DFT results

metavariscite (AlPO4·2H2O) by r2SCAN => V/N 8.7 Å³/atom; vs experimental value: volume 8.68 Å³/atom (diffraction)
CuF3 (R-3c), -1.2% biaxial strain parallel to (10-10) by PBEsol => V/N 11.8 Å³/atom
Ga3Pd2Gd (P6/mmm) by PBEsol => V/N 17.1 Å³/atom
Tl3Na2KCl6 (C2/m) by r²SCAN+rVV10 => V/N 28.1 Å³/atom
PuMnF6 (Fm-3m) by r²SCAN+U => V/N 19.3 Å³/atom
NbHf3S8 (R-3m) by r²SCAN+D3(BJ) => V/N 21.9 Å³/atom
Mo3Zn2O8 (P63mc) by r²SCAN+U+rVV10 => V/N 10.9 Å³/atom; vs experimental value: volume 11.06 Å³/atom (293 K, diffraction)
CuIrHf2 (Fm-3m) by HSE06 => V/N 17.3 Å³/atom
Bi2Tl3AsTe6 (C2/m) by r²SCAN+rVV10 => V/N 33.2 Å³/atom
RuZnLaRaO6 (Cm) by r2SCAN => V/N 13.1 Å³/atom
LiAlC (R-3m) by r²SCAN+rVV10 => V/N 10.2 Å³/atom
ScNi4B4 (P42/nmc) by r2SCAN => V/N 9.3 Å³/atom
Hf3Ti2Se9Te (P3m1) by rev-vdW-DF2 => V/N 24.2 Å³/atom
Rh2MgGe (P4/mmm) by r2SCAN => V/N 13.9 Å³/atom
Mn2WNb (Fm-3m) by PBEsol => V/N 13.4 Å³/atom
TiNb3N4 (Pm-3m) by r2SCAN => V/N 10.5 Å³/atom
MgZn7O8 (P3m1) by r2SCAN => V/N 11.8 Å³/atom
MgTe (P63/m) by r²SCAN+rVV10 => V/N 40.0 Å³/atom; vs experimental value: MgTe (P63mc): volume 32.42 Å³/atom (diffraction)
SbBPAs (R3m) by r²SCAN+D3(BJ) => V/N 18.4 Å³/atom
Mg2Cd2S3Se (Pmm2) by r2SCAN => V/N 24.8 Å³/atom
CdBeO2 (P-4m2) by M06-SX => V/N 10.7 Å³/atom
D019 Ir3Mo by revTPSS => V/N 14.3 Å³/atom; vs experimental value: volume 14.29 Å³/atom (diffraction)
AuTm2 (Pnma) by r2SCAN => V/N 24.7 Å³/atom
Cm2H4Se (R-3m) by r2SCAN => V/N 13.5 Å³/atom
CdZn2SeTe2 (P3m1), -0.75% uniaxial strain along [11-20] by Stillinger-Weber (force field) => V/N 27.9 Å³/atom
ordered In0.4Al0.6Sb (I-4m2) by PBEsol => V/N 31.3 Å³/atom
L12 Pt3Mn by MACE-MPA-0 (machine-learned potential) => V/N 15.2 Å³/atom; vs experimental value: volume 14.80 Å³/atom (diffraction)
C2H2N2S (Pnma), at a pressure of 2 GPa by r²SCAN+D3(BJ) => V/N 12.2 Å³/atom
BiSbTe3 (R3m) by HSE06+D3 => V/N 31.4 Å³/atom
AlB4NSb4 (R3m), at 5 GPa by PBEsol (remark: doubtful: it relaxed to a cell whose proportions differ from the given one's by over 8%) => V/N 16.3 Å³/atom
Nb3Hf5 (P3m1) by r2SCAN => V/N 20.6 Å³/atom
CrO2 (Pa-3) by HISS => V/N 8.9 Å³/atom; vs experimental value: CrO2 (P42/mnm): volume 9.50 Å³/atom (diffraction)